- dirubidium tetraborate (P-1): DFT (r2SCAN) Pugh's ratio B/G 2.05, compressional wave velocity 4.97 km/s, shear-wave speed cs 2.70 km/s, Debye sound velocity vD 3.02 km/s, ΘD 384 K, minimum lattice thermal conductivity 1.1 W/mK
- CaIrCl6 (C2/m): r2SCAN+rVV10 effective mass of holes at an angle of 16° to [101] 14 mₑ, mh* (∥ b) 16 mₑ, effective mass of holes at an angle of 8° to [10−1] 25 mₑ
- La8CoRh2Cu (P2/m): DFT (r2SCAN) per-atom electron population of the occupied Rh(4d) states 8.3, band center ε_4d − EF of occupied Rh states -2.90 eV, per-atom electron population of the occupied Cu(3d) states 9.6, band center ε_3d − EF of occupied Cu states -3.54 eV
- CuAlTeSe (Cc): DFT (r2SCAN) average linear thermal expansion coefficient at 200 K 8.9 10⁻⁶/K, average linear thermal expansion coefficient at 300 K 9.8 10⁻⁶/K, average linear thermal expansion coefficient at 400 K 10.2 10⁻⁶/K, average linear thermal expansion coefficient at 500 K 10.4 10⁻⁶/K, average linear thermal expansion coefficient at 700 K 10.6 10⁻⁶/K, average linear thermal expansion coefficient at 1000 K 10.6 10⁻⁶/K
- LaMgGa2Al2 (P-3m1): DFT (r2SCAN) (remark: metallic, and in good metals electrons carry most of the heat) Pugh's ratio B/G 2.04, compressional wave velocity 4.87 km/s, shear-wave speed cs 2.65 km/s, Debye sound velocity vD 2.95 km/s, ΘD 320 K, minimum lattice thermal conductivity 0.75 W/mK
- Zn2Mo3O8 (P63mc): DFT (r2SCAN) r2SCAN Eg w/o SOC 1.92 eV [expt.: band gap = 1.9 eV]
- Hf3Ir5B2 (P4/mbm), holes: r2SCAN + spin-orbit coupling (remark: The undoped crystal's own electrons and holes change the coefficient by 10 μV/K or more up to 10²¹ per cm³ at 300 K, up to 10²¹ at 600 K and up to 10²¹ at 900 K, and the second set's often at heavier doping and lower temperature too. Those values, of which some even have their sign reversed, hang on the overlap, and on giving electrons and holes the same relaxation time. r2SCAN can close a real gap. HSE06 gives these bands no gap) Seebeck coefficient at 900 K and a carrier concentration of 1e+18 cm⁻³ -4 μV/K, Seebeck coefficient at 900 K and a carrier concentration of 1e+19 cm⁻³ -4 μV/K, Seebeck coefficient at 900 K and a carrier concentration of 1e+20 cm⁻³ -4 μV/K, Seebeck coefficient at 900 K and a carrier concentration of 1e+21 cm⁻³ -5 μV/K
- Ce3SiN5 (I4/mcm): DFT (r2SCAN) per-atom electron population of the occupied Ce(5d) states 1.5, band center ε_5d − EF of occupied Ce states -3.72 eV, per-atom electron population of the occupied Ce(4f) states 1.0, band center ε_4f − EF of occupied Ce states -1.61 eV, per-atom electron population of the occupied Si(3p) states 1.0, band center ε_3p − EF of occupied Si states -5.00 eV
- CdMoTeO6 (P-421m): a hybrid's calculation of manganese's light (HSE06 ΔSCF on r2SCAN+U's structure, scaled to measurement) Mn²⁺ photoluminescence (PL) energy 2.044 eV
- BaCa2O3 (P-3m1), p-type carriers: HSE06 + spin-orbit coupling maximum PF/τ at 300 K 18 ×10¹⁰ W/(m K² s), maximum PF/τ at 600 K 47 ×10¹⁰ W/(m K² s), maximum PF/τ at 900 K 55 ×10¹⁰ W/(m K² s)
- KNdSiS4 (P21): r2SCAN+rVV10 electron effective mass mn* (density of states) 2.0 mₑ, effective DOS Nc (T = 300 K) 7e+19 per cm³, energy difference between the first and second conduction bands 0.50 eV, effective mass (holes) 1.1 mₑ, hole density-of-states effective mass 4.6 mₑ, hole effective density of states (Nv) at 300 K 2.4e+20 per cm³
- C_N at the HfN(111)/GaN(0001) interface, 0.71×10¹⁴ per cm²: DFT (r2SCAN) (remark: the reference site may not be converged; an idealized interface; this method failed its lab check on Si and Ge) interface segregation energy with respect to a bulk-like site in GaN -1.17 eV, interface segregation energy with respect to a bulk-like site in HfN 0.24 eV
- Hf2SnS4TeSe (Cm), +1.12% shear strain between [100] and [010]: HSE06+D3(BJ) strain energy Es 0.166 meV per atom, tangential stress 0.190 GPa
- MnFeIr6 (P4/mmm): DFT (r2SCAN) elastic constant C11 438 GPa, elastic constant C12 224 GPa, elastic constant C13 221 GPa, elastic constant C33 445 GPa, elastic constant C44 211 GPa, elastic constant C66 219 GPa
- NaTlS2 (R-3m): DFT-PBEsol average volume per atom 22 A^3/atom
- cubic cesium lead trifluoride, p-type carriers: HSE06 + spin-orbit coupling maximum PF/τ at 300 K 2.3 ×10¹⁰ W/(m K² s), maximum PF/τ at 600 K 6.4 ×10¹⁰ W/(m K² s), maximum PF/τ at 900 K 12 ×10¹⁰ W/(m K² s)